Calculated properties

crystal, space group, case, experiment, method, remark, result
Li2MgSiO4, Pc, -, -, PBE, -, net magnetic moment μ 0.0 Bohr magnetons per atom
zinc-blende AlAs, -, -1.5% biaxial strain in the (001) plane, unstrained AlAs (F-43m): band gap = 2.16 eV, HSE06, -, theoretical band gap 2.1 eV
ferruccite (NaBF4), Cmcm, -, -, PBE, doubtful, orientationally averaged effective hole mass (harmonic average) 7.462 m_e
SbAsTe, Pc, -, -, r²SCAN+D4, -, mass per unit volume 5.92 g cm⁻³; energy relative to competing phases 109 meV/atom; density of states at the Fermi energy 0.10 per eV per atom
fluorite-type AuGa2, -, -1.5% biaxial strain in the (001) plane, unstrained AuGa2 (Fm-3m): volume = 18.57 Å³/atom (diffraction), vdW-DF-C09, -, atomic volume 19 Å^3/atom
Al2B3N4P, Imm2, +2.25% shear strain between [001] and [100], -, PBE, doubtful, static εr 11
CoCu2, P-3m1, -, -, MACE-MPA-0 (machine-learned potential), -, lowest zone-center optical phonon frequency (negative if imaginary) 94.82 cm-1
LiNbO3-type MgTiO3, -, temperature: 300, -, r2SCAN, -, "lattice contribution to the thermal conductivity at 300 K, maximized over direction (Boltzmann equation, r2SCAN functional) 12.66 W/m-K; minimum principal component of κph(300 K) from the BTE at the r²SCAN level 12.29 W/m-K; lattice thermal conductivity anisotropy ratio κ_max/κ_min at 300 K (BTE, r2SCAN) 1.03; κL (avg., isotopically pure, 300 K, r2SCAN-BTE) 12.69 W/m-K; mean relative phonon linewidth at 300 K (BTE, r2SCAN) 1.3 %; off-diagonal share of the lattice thermal conductivity at 300 K from r2SCAN Boltzmann transport 4 %"
La3SnC, Pm-3m, -, -, r2SCAN, -, net magnetic moment μ 0.0 Bohr magnetons per atom
Y6WO12, R-3, -, -, HSE06, -, theoretical band gap 4.7 eV
S2N2, P2_1/c, -, "formation enthalpy = 460 kJ/mol for S4N4 (monoclinic, 298 K)", r2SCAN, -, formation energy from the elements 0.7 eV per atom
Ba2(OH)3I, P-62m, -, -, r²SCAN+rVV10, -, bulk elastic modulus 46 GPa
cubic BAs, F-43m, at 12 GPa, "BAs (F-43m) at ambient pressure: smallest direct gap = 4.12 eV (298 K, ellipsometry)", GFN1-xTB (tight binding), -, theoretical lowest direct bandgap 3.711 eV
spinel Co3S4, -, "double counting: fixed, kelvin: 600", -, "PBEsol+DMFT at 600 K with a fixed double counting, paramagnetic", -, mass enhancement m*/m from DFT+DMFT 2.2; largest long-lived local moment along one axis in paramagnetic DMFT 1.2 μ_B
ZnSn4O2(BO3)2, P-4, -, -, "r²SCAN with independent particles and HSE06's gap, at long wavelengths", -, independent-particle birefringence Δn in the long-wavelength limit 0.073; long-wavelength refractive index (IPA) 2.03
Pt2Si, I4/mmm, -, -, PBEsol, -, lowest zone-center optical phonon frequency (negative if imaginary) 137.6 cm-1
cubic CoO, Fm-3m, -, "density = 6.45 g/cm³ (cubic, 298 K), cohesive energy = 937 kJ/mol, or 4.86 eV per atom (heats of formation)", r2SCAN, -, mass per unit volume 6.58 g cm⁻³; energy relative to competing phases 120 meV/atom; cohesion energy 4.86 eV per atom
NaCl-type CdTe, -, -, CdTe (F-43m): formation enthalpy = -92 kJ/mol (298 K), PBEsol, -, formation energy from the elements -0.3 eV per atom
hcp Ag, P63/mmc, at 3 GPa, -, SCC-DFTB (tight binding), -, density of states within about 0.2 eV of the Fermi energy 0.337 states/eV per atom; mean Fermi speed 11.54 10⁵ m/s
Sr4Mn2O7, C2/m, -, -, r2SCAN, -, formation energy from the elements -2.8 eV per atom
Zr3I2Br4, Cm, -, -, r2SCAN, -, effective mass of electrons 0.70 m_e
K5Sb4, C2/m, -, -, r²SCAN+rVV10, -, "plasma energy (minimum over polarisation directions) 0.43 eV; flat-surface solar absorptance 75 %; plasmonic quality factor −ε1/ε2 at 555 nm 0.00; optical reflectance for 555 nm light 26 %; T_vis (daylight, 10 nm thick film) 58 %; reflectance contrast between polarisations at 555 nm 30 points"
ZrTiCr2Ge2, P-62m, -, -, r2SCAN, -, maximum local magnetic moment 2.49 μ_B; saturation magnetization 0.46 T; absolute spin polarisation at the Fermi level 16 %; FM stabilisation energy against the most favourable competing order 113 meV per magnetic atom
Mg11Hg4In3, Fm-3m, -, -, r2SCAN, -, atomic volume 23 Å^3/atom
W3B16, P3m1, -, -, PBE, -, mass per unit volume 7.87 g cm⁻³; energy relative to competing phases 308 meV/atom; cohesion energy 6.47 eV per atom; density of states at the Fermi energy 0.23 per eV per atom
IrReAs2Te2, P-1, -, -, r²SCAN+rVV10, -, formation energy from the elements -0.2 eV per atom
ordered Mg0.25Zn0.75O, Pm-3m, -, -, PBEsol, -, mass per unit volume 6.135 g cm⁻³; mean NN distance 2.127 angstrom; cell length a 4.254 angstrom; mean nearest-neighbour (NN) distance of magnesium for a coordination number of 6 2.127 angstrom; mean nearest-neighbour (NN) distance of zinc for a coordination number of 6 2.127 angstrom
Ti2O(PO4)2, I4/mmm, -, -, r2SCAN, -, theoretical band gap 3.0 eV
Re18SeN5, R3, far pair, -, PET-MAD-S 1.6 (machine-learned potential), -, energy change ΔE on forming the pair from isolated defects -0.046 eV
CaCN2, R-3m, +3% uniaxial strain along [0001], -, PET-OMat-S (machine-learned potential), -, "average lattice thermal conductivity at 300 K 13.13 W/m-K; phonon thermal conductivity κph in the plane normal to c at 300 K 12.57 W/m-K; lattice thermal conductivity parallel to c (300 K) 14.26 W/m-K; mean phonon thermal conductivity κph at 300 K, excluding phonon-isotope scattering 13.34 W/m-K"
rock-salt HfN, Fm-3m, -, volume = 11.53 Å³/atom (diffraction), r2SCAN, -, atomic volume 12 Å^3/atom
CuF2, Pna21, -, -, r²SCAN+rVV10, -, maximum altermagnetic spin splitting 0.14 eV; average altermagnetic (AM) splitting of opposite-spin bands 0.019 eV; E(lowest non-altermagnetic order) − E(lowest altermagnetic order) 3.5 meV per magnetic atom